Calculations on a neutral missing S atom (v_{S}) in Pd₃S in #63 (S-rich) with r2SCAN meta-GGA yield an unrelaxed defect formation energy of 3.41 eV and a total moment difference (final − initial) of 0.0 μB.
With r2SCAN meta-GGA, we obtain for a missing Si atom adjacent to Hf incorporated on the Si sublattice (v_{Si}–Hf_{Si}) in β-silicon nitride (remark: Hf_Si–v_Si(-4) may not be converged; Hf_Si–v_Si can rearrange into a lower defect; v_Si(-4) may not be converged; v_Si can rearrange into a lower defect) an association energy for Hf_{Si}[0] + v_{Si}[4−] → (Hf_{Si}-v_{Si})[4−] (> 0 is attractive) of 2.29 eV.
Calculations on TlTaV₂O₈ in #62 with r2SCAN meta-GGA yield an electron effective mass of 2.60 m0.
Calculations on free carriers (electrons) in magnesium metagermanate (MgGeO₃) in #11 with HSE06 + spin-orbit coupling yield a Seebeck coefficient at 300 K and a carrier concentration of 1e+18 cm⁻³ of -373 uV/K, a Seebeck coefficient at 300 K and a carrier concentration of 1e+19 cm⁻³ of -186 uV/K and a Seebeck coefficient at 300 K and a carrier concentration of 1e+20 cm⁻³ of -55 uV/K.
With r2SCAN+rVV10, we obtain for Pt4Ge3SiTe4 in R3 an atomic volume of 20 A^3/atom.
With r2SCAN+rVV10, we obtain for Cu₂MnSiTe₄ in #121 a percentage change in lattice constant a for a volume change of 1% of 0.32 and a linear strain along c (%) per 1% increase in volume of 0.36.
Calculations on In on diamond(110) with r2SCAN meta-GGA yield an interface energy E_int of 4.08 J/m2.
Calculations on MnCo₂Pd₉ in #123 with r2SCAN meta-GGA yield a net magnetization of 1.0 Bohr magnetons per atom.
Calculations on Al₂WO₆ in #162 with r2SCAN meta-GGA yield a total (electronic + ionic) dielectric constant of 24.
Calculations on alpha-PbO2-type magnesium hydride (under uniaxial strain of -1.6% in the [010] direction) with TM yield a reciprocal of the direction-averaged inverse hole effective mass of 1.129 m0, a strain energy of 0.675 meV/atom and a uniaxial stress (tension positive) of -1.393 GPa.
Calculations on the 119Sn Mössbauer spectrum of Ba3MnSn2O9 in P-3m1 with r2SCAN meta-GGA yield a Sn Mössbauer shift δ (w.r.t. CaSnO₃ or SnO₂) of 0.07 mm/s, a Sn quadrupole splitting of 0.02 mm/s, a zz component of the Sn electric-field-gradient tensor in its principal axis system of -0.28 ×10²¹ V/m² and a tin electric field gradient (EFG) asymmetry parameter of 0.02.
With rVV10, we obtain for carbon disulfide (CS₂) in #167 (at a pressure of 4 GPa) a minimum optical phonon frequency ω_min at the Γ point (imaginary modes negative) of 30.39 cm^-1.
Calculations on LiPdAlF₆ in #163 with r2SCAN meta-GGA yield a net magnetization of 0.0 Bohr magnetons per atom.
Calculations on scheelite strontium tungstate in #88 (under uniaxial strain of -0.75% in the [110] direction) with r2SCAN meta-GGA (remark: without LO-TO splitting) yield a highest phonon wavenumber at q = 0 (without LO–TO splitting) of 934 cm^-1. As measured, unstrained SrWO4 (I41/a) has a highest zone-centre phonon of 921 cm⁻¹ (room-temperature Raman scattering).
Calculations on C₂H₄O₂SSe in #7 (at a pressure of 6 GPa) with HSE06+D3(BJ) yield an atomic volume of 9 A^3/atom. Measurements on C2H4O2SSe (Pc) at ambient pressure find a volume of 11.87 Å³/atom (173 K, diffraction).
With r2SCAN meta-GGA, we obtain for Nb2NiSi2 in C2/m a g(E_F) of 0.17 per eV per atom.
Calculations on NaBeB₃O₆ in #33 with r2SCAN shifted to the HSE06 gap yield a direct-transition absorption onset at α = 1 × 10⁴ cm⁻¹ of 7.36 eV, a calculated absorption onset relative to the band gap of 0.18 eV, a direct-transition absorption onset at α = 10 × 10⁴ cm⁻¹ of 8.56 eV, an α_dir(589 nm) of 0.00 per μm and a maximum theoretical PV efficiency for a 0.5-micrometer-thick absorber (direct absorption only) of 0.0 %.
Calculations on NaCr₃S₅ in #12 with r2SCAN meta-GGA yield a DOS effective mass m_d* of the conduction band of 2.6 m0, a conduction band effective density of states N_c at 300 K of 1.1e+20 cm⁻³, an energy offset of the next same-spin conduction band of 0.03 eV, a hole mass of 3.1 m0, a hole density-of-states effective mass of 3.2 m0 and an effective density of states in the valence band at 300 K of 1.4e+20 cm⁻³.
With revM11, we obtain for ordered Mg₀.₂Cd₀.₄Hg₀.₄Se in #119 (remark: doubtful: the k-mesh, or the interpolation on it, may be too coarse) a calculated minimum direct band gap of 6.204 eV.
Calculations on Fr2Rb4I5Br in C2/m with GGA-PBEsol yield a formation enthalpy of -1.7 eV/atom.
Calculations on Li₂Sn₅Cl₁₂ in #12 with r2SCAN+rVV10 yield a distance to the convex hull of 52 meV/atom, a crystal binding energy relative to isolated atoms of 3.27 eV/atom, a calculated density of 3.40 g/cm³ and a formation energy E_f calculated with spin–orbit coupling (SOC) of -1.349 eV/atom.
With r2SCAN meta-GGA, we obtain for Y2Ru3Ir in R-3m (remark: the magnetic order is undecided) a largest local moment of 0.27 μB, a J_s of 0.00 T, an absolute DOS spin polarization at E_F of 0.00 % and a FM stabilisation energy against the most favourable competing order of -1 meV per magnetic atom.
With r2SCAN meta-GGA, we obtain for MoFe4 in I4/mmm a calculated E_g of 0.0 eV.
Calculations on Mg₇Hg₈AlO₁₆ in #12 with r2SCANh yield an atomic volume of 13 A^3/atom.